Computed values

Calculations on Rb<sub>2</sub>AgAmBr<sub>6</sub> [C2/m, #12] with r²SCAN+rVV10 yield an effective density of states at the valence band edge at 300 K of 6e+19 cm^-3, a splitting between the top valence band and the next same-spin band of 0.05 eV and an absolute VBM↑–VBM↓ separation of 0.62 eV. Calculations on the (11-20) surface of Fe5Co3Ni2 [R-3m] with r²SCAN yield a specific surface energy of 2.21 J/m2. With r²SCAN, we obtain for Y<sub>8</sub>As<sub>3</sub>Se<sub>5</sub> [R-3m, #166] an intensity reflection coefficient at 450 nm of 20 %, an intensity reflection coefficient at 550 nm of 10 %, an intensity reflection coefficient at 633 nm of 12 % and an intensity reflection coefficient at 650 nm of 22 %. With r²SCAN+U, we obtain for SrMgNiF<sub>6</sub> [P-31c, #163] (T = 300 K) a median mean free path of heat carriers of 23 nm, a median speed of heat-carrying phonons of 2.8 km s⁻¹ and a median relaxation time of heat-carrying phonons of 7.5 ps. With r²SCAN, we obtain for La<sub>2</sub>Ir<sub>4</sub>ZnAs<sub>3</sub> [P-4m2, #115] (remark: metallic, and in good metals electrons carry most of the heat) a ratio of bulk modulus to shear modulus of 2.63, a compressional wave velocity of 4.52 km s⁻¹, a transverse speed of sound of 2.27 km s⁻¹, a Debye velocity of 2.55 km s⁻¹, a Θ<sub>D</sub> of 287 K and a theoretical minimum κ<sub>L</sub> of 0.72 W/(m·K). Calculations on C8H18Cl2N2PtS2 [P-1] with r²SCAN+rVV10 yield a cohesive energy with SOC of 4.08 eV atom⁻¹. With r²SCAN, we obtain for a neutral vacancy on the scandium sublattice (14-fold site) in Sc<sub>4</sub>PdGa<sub>3</sub> [P4/mmm, #123] (32-atom supercell, referenced to the pure elements) a ΔE<sub>f</sub> of 1.97 eV. With r²SCAN, we obtain for Ra₂CdWO₆ (radium cadmium tungsten oxide) [Fm3̄m, cubic] an occupation n_4d per Cd atom of 10, an occupied Cd 4d band centre relative to the VBM of -6.38 eV, an occupation n_5d per W atom of 3.1, an occupied W 5d band centre relative to the VBM of -3.74 eV, an occupation n_2p per O atom of 5.1 and an occupied O 2p band centre relative to the VBM of -1.80 eV. With r²SCAN, we obtain for glassy molybdenum-aluminum-silicon (49 at.% Mo, 22 at.% Al and 29 at.% Si) (remark: a learned potential made the glass) a constant-volume specific heat (harmonic approximation, 100 K) of 0.185 J/g·K, a constant-volume specific heat (harmonic approximation, 150 K) of 0.265 J/g·K, a constant-volume specific heat (harmonic approximation, 200 K) of 0.313 J/g·K, a constant-volume specific heat (harmonic approximation, 250 K) of 0.341 J/g·K, a constant-volume specific heat (harmonic approximation, 300 K) of 0.359 J/g·K and a constant-volume specific heat (harmonic approximation, 400 K) of 0.379 J/g·K. With r²SCAN, we obtain for Pb<sub>2</sub>TeO<sub>5</sub> [C2/c, #15] a cell volume per atom of 14.8 Å³/atom. In the lab, it shows a volume of 14.66 Å³/atom (diffraction). Calculations on Al3VO6 [R3] with r²SCAN+U yield a calculated energy band gap of 1.80 eV. Calculations on CuAl [C2/m, #12] with r²SCAN yield a spectral extent of optical hyperbolicity of 0.00 eV and an average interband ε₂ between 800 and 2500 nm of 37. Calculations on CaZr<sub>5</sub>C<sub>3</sub> [P2/c, #13] with r²SCAN yield a volumetric mass density of 5.26 g/cm3, a formation energy with respect to competing phases of 61 meV per atom, an E<sub>coh</sub> per atom of 6.61 eV atom⁻¹ and a DOS at the Fermi level of 0.40 per eV per atom. Calculations on Ba2Te3 [P-1] with r²SCAN + SOC (remark: The undoped crystal's own electrons and holes change the coefficient by 10 μV/K or more up to 10¹⁸ per cm³ at 900 K, and the second set's often at heavier doping and lower temperature too. Those values hang on the gap, and on giving electrons and holes the same relaxation time. r2SCAN usually makes a gap too narrow. HSE06 gives these bands a gap of 1.41 eV) yield a Seebeck coefficient S of the undoped material at 600 K of -551 μV K⁻¹ and a Seebeck coefficient S of the undoped material at 900 K of -413 μV K⁻¹. With r²SCAN, we obtain for Ca<sub>5</sub>Au<sub>6</sub>In [Immm, #71] an average Bader charge of Ca of 1.40 e, an average Bader charge of Au of -1.22 e and an average Bader charge of In of 0.32 e. Calculations on CoIr<sub>3</sub> [Imm2, #44] with r²SCAN yield a L* (CIELAB colour) of 86, an a* value of 0.00, a yellowness (b*) of 1 and a metric chroma C*<sub>ab</sub> of 1.